{"formula": "PbMgO3", "sg": "R3c", "case": "element: Pb", "xc": "PBEsol, harmonic, at constant volume", "vibrational heat capacity at 298 K from PBEsol harmonic phonon calculations [J/(mol K)]": 99.5}
{"formula": "Al4Ni4La8I3", "sg": "P-6m2", "xc": "PET-OMat, harmonic (on a structure that the potential relaxed and DFT didn't)", "ω_upper/ω_lower of the lowest phonon gap (MLIP, 1 if none)": 1.04, "zero-point vibrational energy (ZPVE) from a machine-learning interatomic potential [meV per atom]": 23.1, "harmonic lattice entropy at 298 K from ML force field phonons [J/(mol K)]": 821, "harmonic heat capacity at 298 K by a learned potential [J/(mol K)]": 454}
{"formula": "aluminum trihydride (AlH3)", "sg": "R-3c", "case": "pressurized to 6 GPa", "xc": "LDA", "absolute entropy at 298.15 K [J/(mol K)]": 28.668, "experimental value": "AlH3 (R-3c) at ambient pressure: standard entropy = 30 J/(mol K) (298.15 K, evaluated compilation)"}
{"formula": "KLaS2", "sg": "R-3m", "xc": "PET-OMAD-S (machine-learned potential)", "mean linear expansion coefficient α at 300 K [×10⁻⁶ K⁻¹]": 11.86, "mode-averaged Grüneisen parameter at T = 300 K": 0.923, "isobaric heat capacity at 300 K [J/(mol K)]": 96.56, "absolute entropy at 298.15 K [J/(mol K)]": 149.60}
{"formula": "NaCl-type silver monochloride (AgCl)", "case": "pressurized to 2 GPa", "xc": "PBEsol", "mean linear expansion coefficient α at 300 K [×10⁻⁶ K⁻¹]": 21.36, "mode-averaged Grüneisen parameter at T = 300 K": 2.099, "isobaric heat capacity at 300 K [J/(mol K)]": 50.44, "absolute entropy at 298.15 K [J/(mol K)]": 91.82, "experimental value": "AgCl (Fm-3m) at ambient pressure: linear thermal expansion coefficient = 29.5 10⁻⁶/K (284.7 K), heat capacity = 50.8 J/(mol K) (298.15 K, evaluated compilation), standard entropy = 23 cal/(mol K) (298 K, heat capacity integration); AgCl (rock salt, Fm-3m) at ambient pressure: Grüneisen parameter = 2.081 (293 K)"}
{"formula": "RuNaAs", "sg": "P4/nmm", "xc": "PBEsol, harmonic, at constant volume", "vibrational heat capacity at 298 K from PBEsol harmonic phonon calculations [J/(mol K)]": 69.9}
{"formula": "Nb4TaBa2O9", "sg": "P4/mmm", "xc": "PBEsol, quasi-harmonic to first order, at constant pressure, with the electrons' part, if any", "PBEsol specific heat at constant pressure at 300 K [J/(mol K)]": 325}
{"formula": "Ta6BeSn2", "sg": "P-62m", "case": "element: Sn", "xc": "PBEsol, harmonic", "edge ratio ν_high/ν_low of the lowest-frequency vibrational band gap calculated with PBEsol (1 if no gap opens)": 1.05, "PBEsol zero-point energy [meV per atom]": 34.8, "PBEsol vibrational entropy S_vib at 298 K [J/(mol K)]": 304.2, "phonon band centre of the Sn sublattice (DFT-PBEsol) [cm^-1]": 154, "average force constant of the Sn atoms from DFT-PBEsol [N/m]": 179, "single-axis r.m.s. vibration amplitude of tin at 0 K calculated with the PBEsol functional [Å]": 0.0325}
{"formula": "rock-salt lead monoselenide (PbSe)", "case": "pressurized to 4 GPa", "xc": "PBE", "mean linear expansion coefficient α at 300 K [×10⁻⁶ K⁻¹]": 13.42, "mode-averaged Grüneisen parameter at T = 300 K": 1.763, "isobaric heat capacity at 300 K [J/(mol K)]": 50.04, "absolute entropy at 298.15 K [J/(mol K)]": 97.24, "experimental value": "PbSe (Fm-3m) at ambient pressure: linear thermal expansion coefficient = 20 10⁻⁶/K (293 K), Grüneisen parameter = 2 (powder, 298 K, thermodynamic); PbSe (NaCl type, Fm-3m) at ambient pressure: heat capacity = 50.3 J/(mol K) (300 K); PbSe (clausthalite, Fm-3m) at ambient pressure: standard entropy = 102.5 J/(mol K) (298.15 K)"}
{"formula": "SnHfS4", "sg": "I-4", "xc": "PBEsol", "lowest optical-branch frequency at the BZ center (negative for an imaginary mode) [cm^-1]": 63.00, "average ε∞": 5.819, "mean linear expansion coefficient α at 300 K [×10⁻⁶ K⁻¹]": 24.54, "mode-averaged Grüneisen parameter at T = 300 K": 0.472, "isobaric heat capacity at 300 K [J/(mol K)]": 137.34, "absolute entropy at 298.15 K [J/(mol K)]": 218.82}
{"formula": "NbHfC2", "sg": "P4/mmm", "xc": "PBEsol", "absolute entropy at 298.15 K [J/(mol K)]": 73.16}
{"formula": "ordered Cd0.75Hg0.25S", "sg": "P-43m", "xc": "PET-OMAD-S (machine-learned potential)", "mean linear expansion coefficient α at 300 K [×10⁻⁶ K⁻¹]": 4.293, "mode-averaged Grüneisen parameter at T = 300 K": 0.497, "isobaric heat capacity at 300 K [J/(mol K)]": 46.60, "absolute entropy at 298.15 K [J/(mol K)]": 76.48}